Computed values

DFT (PBEsol) run on α-quartz silica (space group P3121), +1% (0001) biaxial strain (remark: without LO-TO splitting) finished: highest zone-center phonon = 1143 cm-1 [experimental value: unstrained SiO2 (P3221): highest zone-centre phonon 1157 cm⁻¹ (1.5 K, infrared reflectivity fit)]
DFT (PBEsol) run on GaCu2 (space group I4/mmm) (remark: without LO-TO splitting) finished: highest zone-center phonon = 199 cm-1
PBE+D3(BJ) run on ordered TiNCl0.75Br0.25 (space group Fmm2) (remark: without LO-TO splitting) finished: highest zone-center phonon = 786 cm-1
r²SCAN+rVV10 run on Be(N3)Cl (space group Pmma) (remark: without LO-TO splitting) finished: highest zone-center phonon = 2442 cm-1
PET-MAD-S 1.6 (machine-learned potential) run on AlBP2 (space group R3m), +0.8% uniaxial deformation along [0001] (remark: without LO-TO splitting) finished: highest zone-center phonon = 701 cm-1
r2SCAN meta-GGA run on spinel ZnSc2O4 (remark: without LO-TO splitting) finished: highest zone-center phonon = 633 cm-1
PET-OMat-S (machine-learned potential) run on TiGe3 (space group I4/mmm) (remark: without LO-TO splitting) finished: highest zone-center phonon = 208 cm-1
PET-OMAD-S (machine-learned potential) run on hexagonal close-packed ruthenium (remark: without LO-TO splitting) finished: highest zone-center phonon = 254 cm-1
DFT (PBEsol) run on LaOCl (space group P4/nmm) (remark: without LO-TO splitting) finished: highest zone-center phonon = 461 cm-1
DFT-LDA run on CaF2-type platinum dialuminide, under 3 GPa pressure (remark: without LO-TO splitting) finished: highest zone-center phonon = 313 cm-1
DFT (PBEsol) run on fluorite-type lutetium dihydride (space group Fm-3m), +0.75% (001) biaxial strain (remark: without LO-TO splitting) finished: highest zone-center phonon = 1197 cm-1 [experimental value: unstrained LuH2 (Fm-3m): highest zone-centre phonon 1200 cm⁻¹ (powder, Raman spectroscopy)]
r²SCAN+rVV10 run on potassium copper phosphide K3Cu3P2 (space group Cmcm) (remark: without LO-TO splitting) finished: highest zone-center phonon = 381 cm-1
DFT (PBEsol) run on ZrSiC2 (space group R3m) (remark: without LO-TO splitting) finished: highest zone-center phonon = 765 cm-1
r²SCAN+rVV10 run on ScBiPo3 (space group C2/m) (remark: without LO-TO splitting) finished: highest zone-center phonon = 208 cm-1
r²SCAN+rVV10 run on lithium calcium lutetium selenide LiCa2LuSe4 (space group Cmmm) (remark: without LO-TO splitting) finished: highest zone-center phonon = 264 cm-1
Stillinger-Weber (force field) run on ordered Hg0.5Zn0.5S (space group P63mc) (remark: without LO-TO splitting) finished: highest zone-center phonon = 450 cm-1
r2SCAN meta-GGA run on AlB2-type yttrium diboride (remark: without LO-TO splitting) finished: highest zone-center phonon = 612 cm-1
optB88-vdW run on antimony(III) telluride (Sb2Te3) (space group R-3m), +1% (0001) biaxial strain (remark: without LO-TO splitting) finished: highest zone-center phonon = 153 cm-1 [experimental value: unstrained Sb2Te3 (rhombohedral, R-3m): highest zone-centre phonon 165 cm⁻¹ (Raman spectroscopy)]
r2SCAN meta-GGA run on hafnium titanium niobium nitride HfTi2NbN4 (space group P-6m2) (remark: without LO-TO splitting) finished: highest zone-center phonon = 682 cm-1
PET-OMAD-S (machine-learned potential) run on MgZn2Se2Te (space group P3m1) (remark: without LO-TO splitting) finished: highest zone-center phonon = 278 cm-1
DFT (PBEsol) run on IrRhCu2 (space group P3m1) (remark: without LO-TO splitting) finished: highest zone-center phonon = 257 cm-1
DFT (PBEsol) run on half-Heusler TiNiSi, +2.4% uniaxial deformation along [001] (remark: without LO-TO splitting) finished: highest zone-center phonon = 349 cm-1
r2SCAN meta-GGA run on cesium lutetium oxide CsLuO2 (space group P63/mmc) (remark: without LO-TO splitting) finished: highest zone-center phonon = 485 cm-1
DFT (PBEsol) run on Ta2NbCN2 (space group P3m1) (remark: without LO-TO splitting) finished: highest zone-center phonon = 681 cm-1
r2SCAN meta-GGA run on potassium bismuth fluoride K3BiF6 (space group Fm-3m) (remark: without LO-TO splitting) finished: highest zone-center phonon = 490 cm-1
DFT (PBEsol) run on vanadium tantalum nitride VTaN2 (space group Imm2) (remark: without LO-TO splitting) finished: highest zone-center phonon = 675 cm-1
r2SCAN meta-GGA run on Ru2GeTi (space group P4/mmm) (remark: without LO-TO splitting) finished: highest zone-center phonon = 321 cm-1
GFN1-xTB (tight binding) run on molybdenum diselenide (MoSe2), two-dimensional structure, uniaxial strain ε_yy = +2%, y in-plane and ⊥ shortest lattice vector (remark: without LO-TO splitting) finished: highest zone-center phonon = 299 cm-1
DFT (PBEsol) run on silver indium sulfide (AgInS2) (space group R-3m) (remark: without LO-TO splitting) finished: highest zone-center phonon = 257 cm-1
r²SCAN+rVV10 run on Ti2O3(CNO)2 (space group C2/m) (remark: without LO-TO splitting) finished: highest zone-center phonon = 2265 cm-1
DFT (PBEsol) run on δ-hafnium nitride, +1% uniaxial deformation along [001] (remark: without LO-TO splitting) finished: highest zone-center phonon = 507 cm-1
DFT (PBEsol) run on β-brass (CuZn), +2% (111) biaxial strain (remark: without LO-TO splitting) finished: highest zone-center phonon = 218 cm-1